Measured properties

[measured] Rb2AgAu3I8 (C2/c, Z = 4, diffraction): cell volume = 2057 Å³
[measured] Co(AsO2)2 (P42/mbc, Z = 4, single crystal, 293 K, single-crystal X-ray diffraction): cell volume = 391.4 Å³
[measured] AlNb3 (A15, Pm-3n, 8 atoms per cell, ceramic, sintered): cell volume = 139.5 Å³
[measured] AlAsO4 (hexagonal, P3121, Z = 3): cell volume = 247.3 Å³
[measured] YCo5 (CaCu5 type, P6/mmm, 6 atoms per cell): cell volume = 83.61 Å³
[measured] AgHgAsS3 (Cc, 24 atoms per cell, diffraction): cell volume = 524.6 Å³
[measured] Tc2O7 (Pbca, 36 atoms per cell, diffraction): cell volume = 574.8 Å³
[measured] InP (cubic, F-43m, Z = 4): cell volume = 202.6 Å³